SevenNet-l3i5+D3(BJ) (machine-learned potential) run on HfSiC₂ (No. 156) (remark: without LO-TO splitting) finished: highest Γ-point phonon frequency = 859 1/cm
PBEsol run on AlB2-type NbB2 (P6/mmm), +1% biaxial strain in the (11-20) plane finished: min. optical phonon freq. at Γ (imag. as negative) = 410.3 1/cm, total EPC strength λ = 0.717, mean free path le of conduction electrons at 300 K = 7.047 nm [experiment: unstrained NbB2 (P6/mmm): electron–phonon coupling constant = 0.36 (polycrystal, by McMillan's formula, McMillan formula from calorimetric Tc and Debye temperature)]
PBE0 run on LiC (No. 71), (001) plane strained biaxially by +0.8% finished: computed smallest valence-to-conduction band gap at the same k-point = 5.384 eV
PBEsol run on Nb9C8 (P-31m), wavelength: 633, thickness: 10 finished: smallest eigenvalue of the plasma frequency tensor = 3.33 eV, intermediate-to-maximum principal plasma frequency ratio = 0.83, reflectivity at 633 nm = 59 %, −ε1/ε2 at 633 nm = 0.25, CIELAB lightness = 79, a* value = 1
HSE06@PBE run on SnGeSi4 (Imm2) finished: computed smallest valence-to-conduction band gap at the same k-point = 0.910 eV
r2SCAN, for the best-conducting or the mean polarisation run on Nb₂Sn (No. 139) (remark: above a zero of ε1 at 0.69 eV that is too damped to count) finished: energy of the lowest-lying plasmon mode for the most conducting or the mean polarization = 7.50 eV
HSE06 run on CaMgIrH₅ (No. 129) finished: computed band gap Eg = 1.36 eV
r2SCAN+D3 run on SbCl₃ (No. 62) finished: V/N = 28.8 Å³/atom
PBEsol run on α-quartz SiO₂ (No. 152), pressure: 4 GPa (remark: without LO-TO splitting) finished: highest Γ-point phonon frequency = 1126 1/cm [experiment: SiO2 (P3221) at ambient pressure: highest zone-centre phonon = 1157 cm⁻¹ (1.5 K, infrared reflectivity fit)]
r2SCAN run on gray antimony (Sb), (0001) plane strained biaxially by -2% finished: orientationally averaged unscreened plasma frequency = 2.461 eV, bare in-plane plasma frequency ωp,ab = 2.506 eV, c-axis Drude plasma frequency = 2.369 eV, orientationally averaged ρλ figure of merit = 60.56 10⁻¹⁶ Ω m², resistivity–mean free path product in the basal plane = 62.48 10⁻¹⁶ Ω m², ρλ figure of merit for c-axis transport = 57.04 10⁻¹⁶ Ω m²
PBE run on AlVC₂ (No. 156) finished: V/N = 11.4 Å³/atom
PBEsol run on Si₂GeSn (No. 25), (001) plane strained biaxially by +2.25% finished: min. optical phonon freq. at Γ (imag. as negative) = 74.74 1/cm
r2SCAN+rVV10 run on PtIBr (No. 7) finished: ΔHf = -0.19 eV atom⁻¹
r2SCAN run on face-centered cubic Re finished: total EPC strength λ = 0.889, mean free path le of conduction electrons at 300 K = 4.126 nm [experiment: Re (P63/mmc): electron–phonon coupling constant = 0.46 (by McMillan's formula)]
r2SCAN+U run on KMnCrF₆ (No. 216) finished: net magnetization = 0.89 μB per atom
r2SCAN run on Tl2GeS3 (P-1) finished: net magnetization = 0.00 μB per atom
r2SCAN run on InBF₄ (No. 62) finished: density ρ = 3.62 g/cc, energy above the lowest-energy combination of other phases = -104 meV/atom, cohesive energy Ec = 4.74 eV atom⁻¹
r2SCAN+rVV10 run on KAgI2 (Pnma) finished: net magnetization = 0.00 μB per atom
PBE run on FeAl₃ (No. 136) finished: V/N = 15.6 Å³/atom
r2SCAN+rVV10 run on K2GeBr6 (Fm-3m) finished: computed band gap Eg = 0.78 eV
PBEsol run on Sr3PbF8 (Pm-3m) finished: directionally averaged hole effective mass (harmonic mean) = 2.526 m0, VRH shear modulus G = 31.49 GPa, modulus of elasticity (Hill average) = 82.80 GPa, maximum zone-centre phonon frequency ω_max of the modelled cell = 350.4 1/cm, energy relative to the composition-weighted average of PbF₂ and SrF₂ in their Fm3̄m forms = -2.099 meV/atom, νH = 0.315
r2SCAN run on BaAgO2 (P4/mmm) finished: smallest eigenvalue of the plasma frequency tensor = 0.41 eV, fraction of incident solar radiation absorbed by a flat surface = 55 %, −ε1/ε2 at 633 nm = 0.00, reflectivity at 633 nm = 44 %, daylight transmittance at a film thickness of 10 nm = 89 %, ΔR between polarizations at 633 nm = 45 points
PBE run on YAu8In (Pm) finished: density ρ = 15.37 g/cc, energy above the lowest-energy combination of other phases = 17 meV/atom, cohesive energy Ec = 3.42 eV atom⁻¹, DOS at the Fermi level = 0.31 per eV per atom
r2SCAN run on chalcostibite CuSbS₂ (No. 62) finished: density ρ = 4.93 g/cc, energy above the lowest-energy combination of other phases = 7 meV/atom, cohesive energy Ec = 3.41 eV atom⁻¹ [experiment: density = 4.98 g/cm³ (orthorhombic)]
r2SCAN+rVV10 run on Na₂MgSiS₄ (No. 82) finished: ΔHf = -1.28 eV atom⁻¹
HSE06 run on LiMgAlF₆ (No. 163) finished: computed smallest direct band-gap energy Eg,dir = 10.34 eV
r2SCAN run on Rb₂Hg₃PbBi₄ (No. 99) finished: density ρ = 8.45 g/cc, energy above the lowest-energy combination of other phases = 63 meV/atom, cohesive energy Ec = 1.66 eV atom⁻¹, DOS at the Fermi level = 0.41 per eV per atom
GFN1-xTB (tight binding) run on hexagonal diamond Si (P63/mmc), +0.8% uniaxial strain along [11-20] finished: V/N = 22.1 Å³/atom [experiment: unstrained Si (Fd-3m): volume = 20.02 Å³/atom (diffraction)]
r2SCAN run on IrCuAl₄ (No. 97) finished: ρλ figure of merit for c-axis transport = 16.25 10⁻¹⁶ Ω m²
r2SCAN+U run on Cs₂U₃Si₂O₁₃ (No. 166) (remark: the magnetic order is undecided) finished: maximum magnetic moment on an individual atom = 0.88 μB, magnetisation μ0M = 0.07 T, magnetic energy difference ΔE = E_other − EFM (lowest-energy other order) = 0.0 meV per magnetic atom
r2SCAN run on GeTe₃I₂ (No. 164) finished: hole effective mass in the heaviest direction = 5.01 m0, splitting between the top two valence bands at the VBM = 0.47 eV, minimum energy separation to the next conduction band for states near the CBM = 0.25 eV, minimum VB1–VB2 splitting over states near the VBM = 0.37 eV, average in-plane electron effective mass (r2SCAN) = 0.17 m0
r2SCAN run on YFeN₂ (No. 62) finished: density ρ = 5.89 g/cc, energy above the lowest-energy combination of other phases = 26 meV/atom, cohesive energy Ec = 5.64 eV atom⁻¹